Simulation summary

orthorhombic perovskite CuSeO3 (101) surface, terminated by O over 2 Se, 2 O and 2 O, from the bulk band edges
functional: r²SCAN
surface ionization energy: 6.72 eV

YTe2 (Immm)
functional: HSE
calculated band gap: 0.00 eV

LaAg5 (P6/mmm)
functional: r²SCAN
states at the Fermi level: 0.52 per eV per atom

Zr2GaC (R-3m)
functional: r²SCAN
plasma frequency: 4.19 eV
rms Fermi velocity: 6.09 ×10⁵ m/s
resistivity times mean free path: 17.3 ×10⁻¹⁶ Ω m²
lowest plasma frequency: 2.75 eV
highest plasma frequency: 4.74 eV
resistivity times mean free path along best axis: 13.6 ×10⁻¹⁶ Ω m²

V3AsTe3 (10-10) surface (P63/m), terminated by Te over V
functional: r²SCAN
moment within spheres of topmost atoms (V): 1.79 μB

melt-quenched amorphous 95.8SiO2-4.2Y2O3 (mol%)
functional: r2SCAN+rVV10
remark: a learned potential made the glass
density: 2.460 g/cm³
Young's modulus: 67.907 GPa
mean coordination of the cations: 4.149
mean bond length: 1.695 Å
formation energy: -3.019 eV/atom

C4H10N8O8 (P21/c)
functional: r2SCAN+rVV10
electron mass (at 19° from c): 4.8 m_e
electron mass (along b): 7.3 m_e
electron mass (at 19° from the normal to the bc plane): 11 m_e

LaCd3As3 (Ama2)
functional: r2SCAN+rVV10
density: 6.42 g/cm³
energy above competing phases: -18 meV/atom
cohesive energy: 3.15 eV/atom

beta-Sn (I41/amd), -3.6% strain applied along the [100] axis
functional: GGA-PBEsol
remark: without LO-TO splitting
highest zone-center phonon: 132 cm⁻¹
observed: unstrained Sn (beta-Sn, body-centred tetragonal, I41/amd): highest zone-centre phonon = 125.1 cm⁻¹ (300 K, Raman scattering)

TiPtGe (100) on top of ZnRh2O4 (100)
functional: r2SCAN+rVV10
work of separation: 4.14 J/m²
shortest distance across: 1.81 Å
interface dipole: -0.84 eV

CdI2-type TiCl2
functional: r²SCAN
volume: 23.1 Å³ per atom

Cs2ZrBr4F2 (C2/m)
functional: HSE
calculated band gap: 4.15 eV

Mg5Cu (P4/mmm)
functional: r²SCAN
colour CIELAB (L*): 96
colour CIELAB (a*): -1
colour CIELAB (b*): 0.00
colour CIELAB (C*): 1

CsVCl3 (P63/mmc), ε_biax = +0.5% in the (0001) plane
functional: PBEsol+U
remark: doubtful
magnetic moment: 0.60 μB per atom

c-BN (110) contacted by NbNi3
functional: r²SCAN
interface energy: 3.73 J/m²

InBi (P4/nmm)
functional: r2SCAN with spin–orbit coupling
remark: The undoped crystal's own electrons and holes change the coefficient by 10 μV/K or more up to 10²⁰ per cm³ at 300 K, up to 10²¹ at 600 K and up to 10²¹ at 900 K, and the second set's often at heavier doping and lower temperature too. Those values hang on the overlap, and on giving electrons and holes the same relaxation time. r2SCAN can close a real gap. HSE06 gives these bands no gap
undoped Seebeck coefficient (300 K): 34 μV/K
undoped Seebeck coefficient (600 K): 40 μV/K
undoped Seebeck coefficient (900 K): 37 μV/K

Cu2FeGeS4 (I-42m), at 600 K
functional: r²SCAN
lattice thermal conductivity (a): 4.2 W/(m K)
lattice thermal conductivity (b): 4.2 W/(m K)
lattice thermal conductivity (c): 4.0 W/(m K)

amorphous Zn60In24W16 oxide
functional: r2SCAN+rVV10
remark: a learned potential made the glass
density: 6.398 g/cm³
Young's modulus: 86.923 GPa
mean coordination of the cations: 4.780
mean bond length: 2.019 Å
formation energy: -1.801 eV/atom

Zr2WTi2C5 (R-3m)
functional: r²SCAN
formation energy: -0.81 eV per atom

scheelite-type NaIO4
functional: GGA-PBE
formation energy: -0.60 eV per atom
observed: formation enthalpy = -429 kJ/mol (298 K)

Mg3Rh4Ge (I4/mmm)
functional: r²SCAN
permittivity at 633 nm (ε1): -1.7
permittivity at 633 nm (ε2): 18

Rb2CrPu3O12 (C2/m)
functional: r²SCAN
electron effective mass: 3.50 electron masses

Au(001) contact on InP(001) with P replaced by C at the interface, 1.43×10¹⁴ atoms/cm²
functional: HSE
remark: a lone dopant may differ; an idealized interface; the same calculation in r2SCAN failed its lab check on Si and Ge
shift of the electron barrier (doped less clean): 0.25 eV

ordered Zn0.25Cd0.75Te (I-42m)
functional: AM05
remark: doubtful: it includes the strain energy of another functional's geometry
formation energy: -0.41 eV per atom